Calculated properties

When AlB2-type ScB$_{2}$ [P6/mmm, no. 191] is calculated with PBEsol, the volume is 9.9 Å³/atom. Measurements on it find a volume of 10.08 Å³/atom (diffraction).

When Sc2Ti3C5 [C2/m] is calculated with PBE, the modulus of rigidity (G) is 130.4 GPa and the E-modulus is 323 GPa.